Calculated properties

Imma BaAg2(011) on P4/mmm FePt(101) by r²SCAN+rVV10 → work of separation 1.93 J/m², shortest distance across 2.61 Å, contact potential -2.45 eV
C8H12N6O7 [P21] by HSE06 → theoretical least direct gap 3.43 eV, theoretical band gap with spin-orbit coupling 3.43 eV
Ni₃Cu₂Ga [Cmmm] by r²SCAN → density 9.24 g/cm³, energy above competing phases 43 meV/atom, cohesive energy 4.24 eV/atom, states at Fermi level 0.53 per eV per atom
BaHfN2 [P4/nmm] by r²SCAN → bulk over shear modulus 2.50, longitudinal sound speed 4.65 km/s, transverse sound speed 2.38 km/s, mean sound speed 2.66 km/s, Debye temperature 303 K, minimum lattice thermal conductivity 0.76 W/(m K)
La₂Ag₃Pd [Pmm2] by r²SCAN+rVV10 → volume 23.7 Å³ per atom
Ca₂CuGe₃ [Pmm2] by r²SCAN → resistivity times mean free path along worst axis 34.8 ×10⁻¹⁶ Ω m²
URuSb2 [P4/nmm] by r²SCAN+rVV10 → elongation of the equilibrium shape 1, flatness of the equilibrium shape 1.11, share of the equilibrium shape on its main form of face 30 %, mean surface energy of the equilibrium shape 1.28 J/m², formation energy of a 5 nm particle -0.279 eV per atom, sphericity of the equilibrium shape 0.97
ScRu₂P₂ [I4/mmm], neutral Ar interstitial, 25-atom cell by HSE06 → density of states within about 0.4 eV of the Fermi level 0.231 states/eV per atom
Sc9InAl2 [P4/mmm] by r²SCAN → electrons per atom (filled shells, Sc 3d) 1.9, band centre from the Fermi level (filled shells, Sc 3d) -1.08 eV, electrons per atom (filled shells, In 5s) 1.2, band centre from the Fermi level (filled shells, In 5s) -5.92 eV, electrons per atom (filled shells, In 5p) 2.9, band centre from the Fermi level (filled shells, In 5p) -1.94 eV
BaCaSbF7 [P21/c] by r²SCAN → nearest neighbours (Sb–F) 1.99 Å, nearest neighbours (Ca–F) 2.26 Å, nearest neighbours (Ba–F) 2.60 Å
tetragonal MgH₂(110)/trigonal SnS₂(0001) interface by r²SCAN+rVV10 with HSE06 band edges → valence offset (film less substrate) -0.0509 eV, conduction offset (film less substrate) 2.55 eV
AgPu₂O₈ [C2/m] by r²SCAN shifted to the HSE06 gap → refractive index at 589 nm (at 57° from c) 1.68, refractive index at 589 nm (along b) 3.04, refractive index at 589 nm (at 13° from a) 2.97
Ca₄SiN₄ [P2₁/c], native Ca interstitial, in the growth that favours it most by r²SCAN with HSE06 band edges (remark: further charges may be stable) → formation energy with Fermi level at valence band top (charge +1) 2.02 eV, formation energy with Fermi level at valence band top (charge 0) 4.45 eV
ordered Cs₂Rb₀.₅K₀.₅Sb [P6̄m2] by r²SCAN+rVV10 → electron mass (in the ab plane) 0.22 m_e, electron mass (along c) 0.21 m_e
Rb₂NaAl₆F₂₁ [C2] by r²SCAN + spin-orbit coupling → valence spin splitting 4 meV, conduction spin splitting 0.00 meV
PdAu₂Sb₆ [P3̄1m] by r²SCAN+rVV10 → plasma frequency 4.62 eV, rms Fermi velocity 7.57 ×10⁵ m/s, resistivity times mean free path 18.6 ×10⁻¹⁶ Ω m², lowest plasma frequency 4.41 eV, highest plasma frequency 4.72 eV, resistivity times mean free path along best axis 17.7 ×10⁻¹⁶ Ω m²
NiCu₂Sn [Amm2] by PET-OMat-S (machine-learned potential) → lowest optical phonon at the zone centre (negative if imaginary) 81.46 cm⁻¹
Fe₂Co₅ [R3̄m] by r²SCAN → shear modulus 107 GPa, Young's modulus 273 GPa, Poisson ratio 0.27, density 8.61 g/cm³, hydrostatic bulk modulus 202 GPa, universal anisotropy index 0.81
YNbPt₂Sn₂ [Pmn2₁] by r²SCAN shifted to the HSE06 gap → refractive index at 589 nm (along a) 5.78, refractive index at 589 nm (along b) 5.37, refractive index at 589 nm (along c) 5.51
CaFe₃Ti₄O₁₂ [Im3̄] by r²SCAN+U → mean spins with what they induce (Fe) 4 μB
KNaAmTaO₅ [P4/nmm] by HSE06 → theoretical band gap 3.65 eV
BeAl2SiN4 [I-42m], N vacancy by DD-RSH-CAM → transition level above valence band (0/-1) 5.30 eV, transition level below conduction band (0/-1) 0.36 eV
Sb [Pm-3m], (210) surface, ending in half a plane of Sb over Sb by r²SCAN+rVV10 → surface energy 0.49 J/m²
Sr₃Ta₂HfO₉ [P3̄m1] by MACE-MPA-0 (machine-learned potential) → formation energy -3.17 eV per atom
CsAgTcF₆ [P3̄1c] by r²SCAN → mean spins with what they induce (Tc) 3 μB
(010) Cd₃NiCr₈S₁₆ surface [Cc] by r²SCAN → work function 5.17 eV
Li₂In₂SiSe₆ [Cc], In vacancy, site 4a at 0.34 0.07 0.01 by HSE06 (remark: further charges may be stable) → transition level above valence band (+3/+2) 0.00 eV, transition level below conduction band (+3/+2) 2.46 eV, transition level below conduction band (+2/+1) 2.02 eV, transition level above valence band (+1/-1) 1.05 eV, transition level below conduction band (+1/-1) 1.40 eV
VO [R-3m] by HSE06 → volume 9.9 Å³ per atom; vs experimental value: VO (Fm-3m): volume = 8.57 Å³/atom (diffraction)
ScAg3As2O8 [C2/m], at 4 GPa by SevenNet-0 (machine-learned potential) → lowest optical phonon at the zone centre (negative if imaginary) -28.95 cm⁻¹
Na₃PdIn₃O₈ [R3̄m] by r²SCAN → nearest neighbours (Pd–O) 2.03 Å, nearest neighbours (In–O) 2.18 Å, nearest neighbours (Na–O) 2.42 Å
Ba₃Lu₄O₉ [R3], electron transport by r²SCAN + spin-orbit coupling → highest power factor over relaxation time (300 K) 9.0 ×10¹⁰ W/(m K² s), highest power factor over relaxation time (600 K) 14 ×10¹⁰ W/(m K² s), highest power factor over relaxation time (900 K) 16 ×10¹⁰ W/(m K² s)
Ag3TaTe4 [P-43m] by r²SCAN → electronic permittivity by r2SCAN 6.73